Simulation summary

MoSi2Zr2 (P4/mbm, no. 127) by r²SCAN -> cell volume per atom 17 Å³/atom
NaZnSb (P4/nmm) by MACE-MPA-0 (machine-learned potential) -> cell volume per atom 25 Å³/atom; vs experimental value: volume 24.61 Å³/atom (diffraction)
lithium ruthenate (C2/m, no. 12) by r²SCAN -> cell volume per atom 9 Å³/atom
S11Ta2Tl4 (P-1, no. 2) by r²SCANh -> cell volume per atom 27 Å³/atom; vs experimental value: volume 25.74 Å³/atom (diffraction)
BaBrLuO6 (P312, no. 149) by WC -> cell volume per atom 16 Å³/atom
Ni5SiP (P4/mmm) by BLYP -> cell volume per atom 12 Å³/atom
α-Ti (P63/mmc), +1% biaxial strain in the (11-20) plane by GFN1-xTB (tight binding) -> cell volume per atom 18 Å³/atom; vs experimental value: unstrained Ti (P63/mmc): volume 17.66 Å³/atom (diffraction)
Al5As2Bi2N (R3m, no. 160) by rVV10 -> cell volume per atom 25 Å³/atom